DFT results

wurtzite indium(III) phosphide (InP) by PET-MAD, harmonic (on a structure that the potential relaxed and DFT didn't) → ratio of the lowest phonon gap's upper edge to its lower (1 if there is no gap) by a learned potential 1.71, zero-point energy by a learned potential 37.6 meV per atom, vibrational entropy at 298 K by a learned potential 64.2 J/(mol K), harmonic heat capacity at 298 K by a learned potential 45.2 J/(mol K) [observed: InP (F-43m): standard entropy = 59.8 J/(mol K) (298.15 K, evaluated compilation), heat capacity = 45.4 J/(mol K) (298.15 K, evaluated compilation)]
Zr5F16 [P4/nnc] by a learned potential, harmonic, on a structure that the potential relaxed and DFT didn't → ratio of the lowest phonon gap's upper edge to its lower (1 if there is no gap) by a learned potential 1, zero-point energy by a learned potential 56.4 meV per atom, vibrational entropy at 298 K by a learned potential 424 J/(mol K)
OsPdAs4 [Fdd2] by PET-MAD, harmonic (on a structure that the potential relaxed and DFT didn't) → ratio of the lowest phonon gap's upper edge to its lower (1 if there is no gap) by a learned potential 1.05, zero-point energy by a learned potential 34.7 meV per atom, vibrational entropy at 298 K by a learned potential 180.6 J/(mol K), harmonic heat capacity at 298 K by a learned potential 139.2 J/(mol K)
tin(II) sulfide (SnS) [P2_1/m] by PET-MAD, harmonic, on a structure that the potential relaxed and DFT didn't → ratio of the lowest phonon gap's upper edge to its lower (1 if there is no gap) by a learned potential 1.08, zero-point energy by a learned potential 26.3 meV per atom, vibrational entropy at 298 K by a learned potential 79.8 J/(mol K) [observed: SnS (α): standard entropy = 77 J/(mol K) (298 K)]
BeLiSb [P6_3mc] by a learned potential, harmonic, on a structure that the potential relaxed and DFT didn't → ratio of the lowest phonon gap's upper edge to its lower (1 if there is no gap) by a learned potential 1.46, zero-point energy by a learned potential 51.0 meV per atom, vibrational entropy at 298 K by a learned potential 72.6 J/(mol K)
NiFeTa2H6 [Amm2], element: H by a learned potential, harmonic, on a structure that the potential relaxed and DFT didn't → ratio of the lowest phonon gap's upper edge to its lower (1 if there is no gap) by a learned potential 1.54, zero-point energy by a learned potential 135.0 meV per atom, vibrational entropy at 298 K by a learned potential 149 J/(mol K), mean frequency of H's vibrations by a learned potential 1100 cm⁻¹, root-mean-square displacement of H along one axis at 298 K by a learned potential 0.142 Å
NaKSO4 [Cmcm] by a learned potential, harmonic, on a structure that the potential relaxed and DFT didn't → ratio of the lowest phonon gap's upper edge to its lower (1 if there is no gap) by a learned potential 1.51, zero-point energy by a learned potential 79.8 meV per atom, vibrational entropy at 298 K by a learned potential 158.9 J/(mol K)
Hf2SrBaO6 [Cmcm] by a learned potential, harmonic, on a structure that the potential relaxed and DFT didn't → ratio of the lowest phonon gap's upper edge to its lower (1 if there is no gap) by a learned potential 1.16, zero-point energy by a learned potential 54.6 meV per atom, vibrational entropy at 298 K by a learned potential 247 J/(mol K)
ordered Mg0.75Zn0.25S [Pmn2_1] by a learned potential, harmonic, on a structure that the potential relaxed and DFT didn't → ratio of the lowest phonon gap's upper edge to its lower (1 if there is no gap) by a learned potential 1.04, zero-point energy by a learned potential 45.2 meV per atom, vibrational entropy at 298 K by a learned potential 52.0 J/(mol K)
Li2YBiI6 [P21/m] by PET-MAD, harmonic (on a structure that the potential relaxed and DFT didn't) → ratio of the lowest phonon gap's upper edge to its lower (1 if there is no gap) by a learned potential 1.09, zero-point energy by a learned potential 19.6 meV per atom, vibrational entropy at 298 K by a learned potential 493 J/(mol K), harmonic heat capacity at 298 K by a learned potential 241 J/(mol K)
Mn2SrO4 [Ama2] by a learned potential, harmonic, on a structure that the potential relaxed and DFT didn't → ratio of the lowest phonon gap's upper edge to its lower (1 if there is no gap) by a learned potential 1, zero-point energy by a learned potential 63.7 meV per atom, vibrational entropy at 298 K by a learned potential 133.0 J/(mol K)
chalcopyrite silver gallium diselenide (AgGaSe2), element: Ag by a learned potential, harmonic, on a structure that the potential relaxed and DFT didn't → ratio of the lowest phonon gap's upper edge to its lower (1 if there is no gap) by a learned potential 1.05, zero-point energy by a learned potential 27.0 meV per atom, vibrational entropy at 298 K by a learned potential 160.0 J/(mol K), mean frequency of Ag's vibrations by a learned potential 78 cm⁻¹, root-mean-square displacement of Ag along one axis at 298 K by a learned potential 0.178 Å [observed: standard entropy = 159.6 J/(mol K) (298 K, EMF)]